DFT results

[r2SCAN+rVV10] Ba₂CuAu₃Sb₄ (barium copper gold antimonide) (P4̄m2): distance between the nearest gold and antimony atoms = 2.71 Å, distance between the nearest copper and antimony atoms = 2.76 Å, distance between the nearest barium and copper atoms = 3.58 Å
[DFT (r2SCAN)] Sr₂BN₂Br (R3̄m): mean Bader atomic volume of strontium = 19.2 Å3, mean Bader atomic volume of boron = 4.2 Å3, mean Bader atomic volume of nitrogen = 24.7 Å3, mean Bader atomic volume of bromine = 38.4 Å3
[MACE-MPA-0 (machine-learned potential)] Mn-Rh-Ga compound MnRh₂Ga (Fm3̄m), -0.75% strain applied along the [001] axis: strain energy per atom = 0.353 meV/atom, uniaxial normal stress (compression negative) = -1.095 GPa
[CAM-B3LYP] CdCl2-type CoCl₂, at the r2SCAN+U+rVV10 geometry: calculated electronic band gap = 7.3 eV [experiment: optical gap 3.35 eV (single crystal, charge-transfer absorption edge)]
[hybrid DFT (HSE06)] ScZrMoO6 (P42nm): ε_∞ = 5.06, refraction index = 2.25, optical anisotropy Δn = 0.060, sub-gap reflectivity R = 0.148, α_e = 14.9 Å³ per formula unit
[hybrid DFT (HSE06)] BeFeGe₂O₆ (C2/c): calculated electronic band gap = 2.9 eV
[DFT (r2SCAN)] CoNiSi₄ (cobalt nickel silicide) (P4/mmm), temperature: 300 K: heat-carrier mean free path (median) = 35 nm, median phonon group velocity (heat-carrying modes) = 4.1 km/s, median lifetime of the phonons responsible for heat conduction = 8.4 ps
[hybrid DFT (HSE06)] corundum (Al₂O₃), Y–O defect pair (Y_Al–Oᵢ): E(2+/+) - E_VBM = 0.24 eV, E_CBM - E(2+/+) = 7.87 eV, E(+/0) - E_VBM = 1.18 eV, donor ionization energy (+/0) = 6.92 eV
[DFT (r2SCAN)] Ca-Co-Ga compound Ca₃Co₄Ga₄ (I4̄3m): Co 3d electron count per atom (filled states) = 7.9, centroid of the occupied Co 3d PDOS (E_F = 0) = -2.10 eV, Ga 4s electron count per atom (filled states) = 1.5, centroid of the occupied Ga 4s PDOS (E_F = 0) = -6.43 eV, Ga 4p electron count per atom (filled states) = 2.8, centroid of the occupied Ga 4p PDOS (E_F = 0) = -2.28 eV
[r2SCAN with HSE06 band edges] BaTiF₆ (barium titanium fluoride) (R3̄m), O incorporated on the F sublattice, growth conditions most conducive to defect formation: defect formation energy E^f for a mid-gap Fermi level = 2.07 eV
[r2SCAN+rVV10] Pnma TiSi(210) on Pnma Nb2C(100): work of separation W_sep = 3.59 J/m2, shortest distance across the interface = 1.95 Å, Φ(film) − Φ(substrate) = 1.02 eV
[r2SCAN with HSE06 band edges] chalcopyrite GaAlP₂, Co incorporated on the Ga sublattice: E(+/0) - E_VBM = 0.18 eV, donor ionization energy (+/0) = 2.11 eV, acceptor ionization energy (0/−) = 0.63 eV, E_CBM - E(0/−) = 1.65 eV
[HSE06 with spin–orbit coupling] Sb₂S₃ (C2/m), free carriers (electrons): Seebeck coefficient S at room temperature and doping concentration 1e+18 cm⁻³ = -482 μV/K, Seebeck coefficient S at room temperature and doping concentration 1e+19 cm⁻³ = -289 μV/K, Seebeck coefficient S at room temperature and doping concentration 1e+20 cm⁻³ = -124 μV/K, Seebeck coefficient S at room temperature and doping concentration 1e+21 cm⁻³ = -17 μV/K
[DFT (r2SCAN)] LaSb₅O₁₂ (R3̄m): mean atoms-in-molecules (AIM) charge on La = 2.26 e, mean atoms-in-molecules (AIM) charge on Sb = 2.68 e, mean atoms-in-molecules (AIM) charge on O = -1.31 e
[r2SCAN+rVV10] CuInZrTe3 (Pnma): copper 3d density of states at the Fermi energy per eV per copper atom = 0.006, indium 5s density of states at the Fermi energy per eV per indium atom = 0.009, indium 5p density of states at the Fermi energy per eV per indium atom = 0.004, zirconium 4d density of states at the Fermi energy per eV per zirconium atom = 0.083, tellurium 5s density of states at the Fermi energy per eV per tellurium atom = 0.001, tellurium 5p density of states at the Fermi energy per eV per tellurium atom = 0.012
[DFT (r2SCAN)] La₂Pd₃ZnP₄ (lanthanum palladium zinc phosphide) (P4̄m2): Zn 3d electron count per atom (filled states) = 9.9, centroid of the occupied Zn 3d PDOS (E_F = 0) = -8.15 eV, P 3p electron count per atom (filled states) = 3.7, centroid of the occupied P 3p PDOS (E_F = 0) = -4.16 eV
[r2SCAN+U] AcFeO₃ (actinium iron oxide) (Pm3̄m), (110) surface: surface energy per unit area = 1.2 J/m2
[DFT (r2SCAN)] La-Pd-Cu compound LaPdCu (P6̄m2): modulus of rigidity (G) = 15.6 GPa, modulus of elasticity = 43.9 GPa, transverse contraction ratio = 0.41, mass per unit volume = 7.91 g/cc, bulk modulus of elasticity = 78.3 GPa, universal elastic anisotropy (A_U) = 1.3
[DFT (r2SCAN)] Sr-Mg-Sn compound SrMgSn (Pnma): imaginary part of the interband dielectric function at 3 eV = 18, imaginary part of the interband dielectric function at 5 eV = 4.5
[r2SCAN+rVV10] defect chalcopyrite HgGa2Se4 (I-4): K_0 = 41 GPa [experiment: bulk modulus 39 GPa (powder, high-pressure XRD to 13.2 GPa in methanol-ethanol)]
[DFT-LDA] Mo₂NbSb (molybdenum niobium antimonide) (P4₂/mmc): E_f = -0.1 eV per atom
[DFT (r2SCAN)] Rb₂IrNb₃O₁₂ (rubidium iridium niobium oxide) (R3̄m): net magnetization = 0.1 μB/atom
[r2SCAN+rVV10] R3m ZrCl₂(0001) covered by P3₁21 GeO₂(101̄0): shortest distance across the interface = 2.81 Å
[GFN1-xTB (tight binding)] Sn₃GeSi₆ (R3m): lowest q = 0 optical phonon frequency ν_opt (minus sign if imaginary) = 30.24 cm^-1
[DFT (r2SCAN)] Sc-Ni-Pt compound Sc₂NiPt₉ (P4/mmm): E_f = -0.8 eV per atom
[DFT (r2SCAN)] Li₂AlGaI₈ (lithium aluminum gallium iodide) (C2), -0.75% strain applied along the [001] axis: lowest q = 0 optical phonon frequency ν_opt (minus sign if imaginary) = 23.81 cm^-1, mean clamped-ion dielectric constant = 3.350, directionally averaged long-wavelength refractive index = 1.830
[r2SCAN with spin–orbit coupling] half-Heusler LiZnAs (F4̄3m), positive charge carriers (holes): Seebeck coefficient S at room temperature and doping concentration 1e+18 cm⁻³ = 437 μV/K, Seebeck coefficient S at room temperature and doping concentration 1e+19 cm⁻³ = 247 μV/K, Seebeck coefficient S at room temperature and doping concentration 1e+20 cm⁻³ = 105 μV/K, Seebeck coefficient S at room temperature and doping concentration 1e+21 cm⁻³ = 38 μV/K
[hybrid DFT (HSE06)] C-type Y₂O₃, Ca–Ge defect pair (Ca_Y–Ge_Y) (remark: some electrons of Ca_Y–Ge_Y(-4) may be the host's own; shallow levels aren't counted): lowest stable q = -4 e
[DD-RSH-CAM] HfS2 (Fd-3m), P on S's site (remark: further charges may be stable): E(3+/−) - E_VBM = 1.02 eV, E_CBM - E(3+/−) = 0.65 eV
[Tersoff (force field)] zinc-blende SiGe, (111)-plane biaxial strain: +1.5%: strain energy per atom = 5.852 meV/atom, mean in-plane stress (negative in compression) = 2.872 GPa
[DFT (PBEsol)] MgZn₃O₄ (magnesium zinc oxide) (P4̄3m): calculated electronic band gap = 1.2 eV [experiment: Mg0.25Zn0.75O (alloy, wurtzite, P63mc): band gap 3.8 eV (film, 300 K, optical absorption)]
[hybrid DFT (HSE06)] Ca₂Al(OH)₆Br·2H₂O (P1̄): calculated electronic band gap = 6.0 eV